DFT-PBEsol gives Ag₂CuIn (P6̄m2, hexagonal) a softest optical mode frequency at q = 0 (negative if unstable) of 50.73 cm^-1.
DFT-PBEsol predicts that half-Heusler ScPtSb (F-43m) has a softest optical mode frequency at q = 0 (negative if unstable) of 159.0 cm^-1, an average κL at 300 K of 13.36 W/m-K and an isotopically pure lattice thermal conductivity κ_pure at 300 K, averaged over x, y and z of 13.45 W/m-K.
r²SCAN+U+rVV10 gives MnSbF₈ (Pbam, orthorhombic) a net spin moment of 0.00 μB per atom.
DFT (LDA) gives rock-salt barium sulfide a longitudinal sound speed in the polycrystalline material of 4.385 km s⁻¹, a shear sound speed (polycrystalline) of 2.453 km s⁻¹ and a Debye temperature (elastic) of 259.1 K.
PET-OMAD-S (machine-learned potential) predicts that TiZr₂N₃ (I4/mmm, tetragonal) has a stiffness matrix element C44 of 106.2 GPa, a polycrystalline Poisson's ratio ν (Hill average) of 0.257, a longitudinal sound speed in the polycrystalline material of 7.867 km s⁻¹, a shear sound speed (polycrystalline) of 4.499 km s⁻¹ and a Debye temperature (elastic) of 668.0 K.
DFT-PBEsol predicts that L12 Pt₃Zn (Pm3̄m, cubic) has a B0 of 247 GPa.
PBEsol+DMFT at 600 K gives Rb₂Mn₃O₄ (C2/c, monoclinic) a proportion of states on the magnetic ions at the poorer edge of the DMFT band gap, defined as 0 if the gap is absent or set by a broad band of 0.0 %.
DFT (r2SCAN) predicts that CsNaFe₂S₄ (P2₁, monoclinic) has a highest magnetic moment on any atom of 3.39 Bohr magnetons, a magnetization of 0.00 T and an energetic preference for ferromagnetism over the lowest-lying alternative ordering of -544 meV per magnetic atom.
r²SCAN+rVV10 gives NaAgCu₂O₄ (C2/m, monoclinic) a theoretical density of 5.88 g/cm³, a decomposition energy ΔEd (compound minus competing phases) of 17 meV atom⁻¹ and a cohesive energy of the solid of 3.85 eV/atom.
hybrid DFT (HSE06) gives thallium(I) nitrate (TlNO₃) (Pnma, orthorhombic) a calculated bandgap energy of 4.73 eV.
r²SCAN+U predicts that CsCrWCl₆ (C2, monoclinic) has a highest magnetic moment on any atom of 3.39 Bohr magnetons and a magnetization of 0.00 T.
vdW-DF3-opt2 gives Cl2O (I41/amd) a calculated direct band gap of 0.92 eV.
DFT (r2SCAN) predicts that Nb5Ga3 (I4/mcm) has an enthalpy of formation of -0.41 eV/atom. As measured, Nb5Ga3 (I4/mcm) has a formation enthalpy of -212 kJ/mol (powder, high-temperature direct synthesis calorimetry).
DFT (r2SCAN) gives LaCF (C2/m, monoclinic) a net spin moment of 0.00 μB per atom.
DFT (LDA) gives pyrochlore cadmium osmate a DOS within ~0.4 eV of EF of 0.554 states/eV per atom.
DFT (r2SCAN) predicts that AgLuTe₂ (R3̄m, rhombohedral) (remark: without LO-TO splitting) has a highest Γ-point phonon frequency of 135 cm^-1.
r²SCAN+rVV10 gives sodium magnesium phosphate (NaMgPO₄) (Pna2₁, orthorhombic) an enthalpy of formation of -2.70 eV/atom.
the study of a defect (r²SCAN+rVV10, against HSE06's band edges) gives interstitial H in NaLaPo2 (R-3m) a defect formation energy (DFE) with EF at the center of the band gap, under defect-favoring growth conditions of 1.37 eV.
PBEsol with the coupling to phonons gives LiBeB (P21/m) a γ of 0.95 mJ/(mol K²).
r²SCAN+rVV10 predicts that EuZnSbF (P4/nmm, tetragonal) has a calculated bandgap energy of 0.09 eV.
DFT (r2SCAN) predicts that SrPa₂O₆ (I4/mmm, tetragonal) has a theoretical density of 8.68 g/cm³, a decomposition energy ΔEd (compound minus competing phases) of 21 meV atom⁻¹ and a cohesive energy of the solid of 7.33 eV/atom.
DFT (r2SCAN) gives LaPtP (P63/mmc) an average volume per atom of 21.2 Å³/atom.
DFT (r2SCAN) predicts that rock-salt MgS (Fm-3m) has an average volume per atom of 17.6 Å³/atom. In experiments on MgS (Fm-3m), the volume is 17.61 Å³/atom (diffraction).
PET-MAD-S 1.6 (machine-learned potential) predicts that Ni₃Sn₂Te₂ (R3̄m, rhombohedral) has a Hill-averaged shear modulus GH of 25.63 GPa, a Young's modulus E in the Hill approximation of 68.37 GPa, a stiffness matrix element C11 of 103.2 GPa, a stiffness matrix element C12 of 54.75 GPa, a stiffness matrix element C13 of 57.87 GPa and a stiffness matrix element C33 of 77.20 GPa.